Simulation summary

Calculations on a Co3Ni/a-ZrO2 gate stack with r²SCAN with HSE06 band edges (remark: a learned potential made the glass; doubtful) yield a φBp of 3.592 eV.
With DFT-r2SCAN, we obtain for ZnAlB (P3m1) a N_3d(EF) of Zn in states/(eV·Zn atom) of 0.008, a N_3p(EF) of Al in states/(eV·Al atom) of 0.17 and a N_2p(EF) of B in states/(eV·B atom) of 0.10.
With DFT-r2SCAN, we obtain for MgIn4Sn (P-6m2) a ⟨q_Bader⟩(Mg) of 1.23 e, a ⟨q_Bader⟩(In) of -0.29 e and a ⟨q_Bader⟩(Sn) of -0.06 e.
Calculations on tetragonal Ca4SiSb (P4/mmm, #123) with DFT-r2SCAN yield an unscreened plasma frequency of 2.48 eV, an rms Fermi velocity ⟨v_F²⟩^(1/2) of 4.09 ×10⁵ m/s, a product of resistivity and mean free path of 33.6 ×10⁻¹⁶ Ω m², a plasma frequency along the direction where it is lowest of 2.46 eV, a plasma frequency along the direction where it is highest of 2.52 eV and an electrical resistivity times electron mean free path (ρ·λ) for transport along the best axis of 32.6 ×10⁻¹⁶ Ω m².
Calculations on Cu4FeSe4 (I-42m) with DFT-r2SCAN yield an elastic stiffness constant C11 of 93.5 GPa, an elastic stiffness constant C12 of 54.8 GPa, an elastic stiffness constant C13 of 59.8 GPa, an elastic stiffness constant C33 of 99.8 GPa, an elastic stiffness constant C44 of 31.7 GPa and an elastic stiffness constant C66 of 36.5 GPa.
With DFT-r2SCAN, we obtain for orthorhombic ordered Ge0.5Si0.5 (Pmma, #51) a 4s orbital population per Ge atom (occupied states) of 1.3, an occupied Ge 4s band center relative to the valence band maximum of -9.37 eV, a 4p orbital population per Ge atom (occupied states) of 2.8, an occupied Ge 4p band center relative to the valence band maximum of -3.71 eV, a 3p orbital population per Si atom (occupied states) of 2.7 and an occupied Si 3p band center relative to the valence band maximum of -3.91 eV.
Calculations on tetragonal CuAl4Si (I4_1/amd, #141) with DFT-HSE06 yield a computed energy band gap of 0.00 eV.
With r²SCAN+rVV10, we obtain for monoclinic AuRhCl4 (C2/c, #15) a closest Au–Cl contact distance of 2.27 Å and a closest Rh–Cl contact distance of 2.34 Å.
In experiments on Mg0.5Zn0.5O (alloy), the band gap is 4.5 eV (film). With B3LYP, we obtain for tetragonal ordered Mg0.5Zn0.5O (P-4m2, #115) (+1% uniaxial deformation along [001]) a computed energy band gap of 4.08 eV.
Experimentally, AgGaTe2 (I-42d) has a bulk modulus of 41.2 GPa (by x-ray diffraction under pressure, on a powder). With the RPA on the bulk modulus (on r²SCAN's orbitals), we obtain for chalcopyrite silver gallium telluride a B0 (RPA) of 49 GPa.
With DFT-r2SCAN, we obtain for Ag3ZnAl4 (Immm) a N_4d(EF) of Ag in states/(eV·Ag atom) of 0.056, a N_3d(EF) of Zn in states/(eV·Zn atom) of 0.004 and a N_3p(EF) of Al in states/(eV·Al atom) of 0.30.
With DFT-HSE06, we obtain for monoclinic LuBiH2O2S2 (Pm, #6) an effective mass of electrons of 0.56 m_0.
Calculations on orthorhombic silver indium telluride (Pna2_1, #33) with r²SCAN+rVV10 yield a Vzz(Ag) of 1.12 ×10²¹ V/m², an EFG asymmetry (Ag) of 0.79, a Vzz(In) of -0.94 ×10²¹ V/m², an EFG asymmetry (In) of 0.65, a magnitude of CQ(In) of 17.5 MHz and a highest In NQR frequency of 2.81 MHz.
Calculations on monoclinic SrCaPtAu (C2, #5) with DFT-r2SCAN yield a mean atomic volume of 25.9 A^3/atom.
Calculations on monoclinic Mg2Ga2Al3 (C2/m, #12) with DFT-r2SCAN yield an average QTAIM atomic volume of Mg of 6.7 Å3, an average QTAIM atomic volume of Ga of 29.6 Å3 and an average QTAIM atomic volume of Al of 18.2 Å3.
Calculations on tetragonal MgTi2Ir3 (P4/mmm, #123) with DFT-r2SCAN yield an Im ε_inter at ħω = 0.5 eV of 25, an Im ε_inter at ħω = 0.75 eV of 29, an Im ε_inter at ħω = 1 eV of 31, an Im ε_inter at ħω = 1.25 eV of 24, an Im ε_inter at ħω = 1.5 eV of 18 and an Im ε_inter at ħω = 2 eV of 24.
Calculations on monoclinic C12H14CdI2N2 (C2/c, #15) with r²SCAN+rVV10 yield an enthalpy of formation of -0.14 eV atom⁻¹.
With DFT-HSE06, we obtain for Rb2LiCrI6 (C2/m) a largest absolute integrated magnetization in any Cr atomic sphere of 3.20 μB.
Calculations on orthorhombic LaRhAg (Pmma, #51) with DFT-r2SCAN yield a Vzz(Ag) of -10.6 ×10²¹ V/m² and an EFG asymmetry (Ag) of 0.91.
With DFT-HSE06, we obtain for Te on Bi's site in Bi2TeO6 (P21/c) an ε(+/−) − Ev of 3.57 eV and an Ec − ε(+/−) of 1.35 eV.
With DFT-PBEsol, we obtain for monoclinic Y5ScNi2Zn4 (C2/m, #12) (biaxial ε∥ = +3%, (001) plane) a mean density of states in a window of roughly ±0.4 eV centred on EF of 0.735 states/eV per atom, an E_strain of 14.51 meV per atom and a mean in-plane stress σ∥ (positive = tensile) of 3.744 GPa.
Calculations on trigonal KTl3Cr2O8 (P-3m1, #164) with r²SCAN shifted to the HSE06 gap yield a direct absorption edge (α = 1 μm⁻¹) of 3.48 eV, a computed absorption threshold measured from the band-gap energy of 0.15 eV, a direct absorption edge (α = 10 μm⁻¹) of 3.67 eV, a 589 nm absorption coefficient due to k-conserving transitions of 0.00 per μm and a theoretical maximum power conversion efficiency of a 0.5 μm thick solar cell from direct absorption of 1.3 %.
Calculations on hexagonal SrAgSi (P6_3/mmc, #194) with DFT-PBEsol yield an enthalpy of formation of -0.35 eV atom⁻¹.
With r²SCAN shifted to the HSE06 gap, we obtain for monoclinic K3PdF6 (P2_1/c, #14) a direct absorption edge (α = 1 μm⁻¹) of 2.90 eV, a computed absorption threshold measured from the band-gap energy of 0.12 eV, a direct absorption edge (α = 10 μm⁻¹) of 5.98 eV, a 589 nm absorption coefficient due to k-conserving transitions of 0.00 per μm and a theoretical maximum power conversion efficiency of a 0.5 μm thick solar cell from direct absorption of 1.1 %.